First-principles data

VWP4 (space group Cm)
functional: r2SCAN
elastic constant (C11): 380 GPa
elastic constant (C12): 57.2 GPa
elastic constant (C13): 101 GPa
elastic constant (C22): 291 GPa
elastic constant (C23): 113 GPa
elastic constant (C33): 330 GPa

InGaGe2O7 (space group Imma)
functional: PBEsol
formation energy: -1.67 eV/atom

BaPdZnGe2 (space group I-4m2)
functional: r2SCAN
field gradient Vzz (Ge): 7.96 ×10²¹ V/m²
field gradient's asymmetry (Ge): 0.08
quadrupole coupling size (Ge): 37.7 MHz
highest NQR line (Ge): 6.28 MHz

Sr2ZnN2 (space group I4/mmm), Al_{Zn}
functional: r2SCAN with HSE06 band edges
zero phonon line (hole capture at charge 0): 1.05 eV
mean phonon energy (hole capture at charge 0): 45 meV
classical barrier to nonradiative capture (hole capture at charge 0): 0.08 eV

CoU2F10·8H2O (space group P21/c)
functional: r2SCAN+U+rVV10
volume: 9.1 Å³/atom
experimental value: volume 9.38 Å³/atom (294 K, diffraction)

Sr3In8Sn3 (space group Immm)
functional: r2SCAN+rVV10, with independent particles
film's extinction coefficient k at 193 nm: 1.85
film's refractive index n at 193 nm: 0.47

Pb2NbO2(SeO3)2Cl (space group P21)
functional: r2SCAN shifted to the HSE06 gap
refractive index at 589 nm (at 13° from a): 2.02
refractive index at 589 nm (at 35° from c): 2.15
refractive index at 589 nm (along b): 2.16

Mg3Cu4Ga4 (space group Immm)
functional: r2SCAN
field gradient Vzz (Ga): -3.71 ×10²¹ V/m²
field gradient's asymmetry (Ga): 0.56
quadrupole coupling size (Ga): 15.4 MHz
highest NQR line (Ga): 8.06 MHz

AgHg3SbO6 (space group R-3c)
functional: r2SCAN
static dielectric constant: 11.9

Sc8RhIn3 (space group P63mc)
functional: r2SCAN
field gradient Vzz (Rh): 3.35 ×10²¹ V/m²
field gradient's asymmetry (Rh): 0.00
field gradient Vzz (In): 5.20 ×10²¹ V/m²
field gradient's asymmetry (In): 0.49
quadrupole coupling size (In): 97.1 MHz
highest NQR line (In): 15.9 MHz

R-3m PtCoO2(01-12) on Pnma LaInO3(001)
functional: r2SCAN+rVV10
remark: this method failed a lab check: work of separation
work of separation: 1.85 J/m²

Y4RhIr2 (space group R-3m), (01-12) surface, ending in half a plane of Rh over 2 Y
functional: r2SCAN
outer atoms move out from slab middle (Rh): -0.50 Å

In2O3, Pt migration by the interstitial mechanism, bixbyite, charge +2
functional: r2SCAN
remark: r2SCAN's barrier changed by +0.32 eV from the smaller supercell to the larger, so it may not be converged in the cell's size; this method missed its lab check
migration barrier (in all three dimensions): 1.33 eV

SrAu6Zn6 (space group Immm)
functional: r2SCAN
states at Fermi level with spin-orbit coupling: 0.27 per eV per atom

Ba12Ag6Ga (space group Im-3)
functional: r2SCAN
electrons per atom (filled shells, Ba 5p): 6.0
band centre from the Fermi level (filled shells, Ba 5p): -14.50 eV
electrons per atom (filled shells, Ag 4d): 9.9
band centre from the Fermi level (filled shells, Ag 4d): -5.00 eV
electrons per atom (filled shells, Ga 4s): 1.8
band centre from the Fermi level (filled shells, Ga 4s): -5.12 eV

CuZn3 (space group Cmcm)
functional: r2SCAN
mean Bader basin volume (Cu): 13.1 Å³
mean Bader basin volume (Zn): 13.2 Å³

Ni3Pt2Ga8 (space group Cmmm)
functional: r2SCAN
colour CIELAB (L*): 77
colour CIELAB (a*): 4
colour CIELAB (b*): 4
colour CIELAB (C*): 6

Li8Pb3 (space group R-3m)
functional: r2SCAN
highest phonon energy: 44 meV

Ba2CoMoO6 (space group Fm-3m)
functional: LDA+U
net magnetic moment: 0.30 μB/atom

a-As7Se24S69 (at.%)
functional: r2SCAN+rVV10
remark: a learned potential made the glass
electronic dielectric constant: 5.16
static dielectric constant: 5.71

Ca3MnNiO6 (space group R-3c)
functional: r2SCAN
remark: not the ground state
lattice constant a: 9.105 Å
lattice constant c: 10.49 Å
experimental value: a = 9.096, c = 10.567 Å (K4CdCl6 type)

Ba2SrMoO6 (space group I4/m)
functional: r2SCAN
electron density of states mass: 1.7 m_e
effective density of conduction states at 300 K: 5.7e+19 per cm³
distance to the next conduction band: 0.70 eV
hole mass: 5.0 m_e
hole density of states mass: 14 m_e
effective density of valence states at 300 K: 1.3e+21 per cm³

TaMoS2Te2 (space group Pm), sheet, 1 layer
functional: LDA
remark: doubtful
work function: 5.05 eV

MgGeO3 ilmenite, -3% biaxial strain parallel to (10-10)
functional: rigid-ion Morse (force field)
lowest optical phonon at the zone centre (negative if imaginary): 210.2 cm⁻¹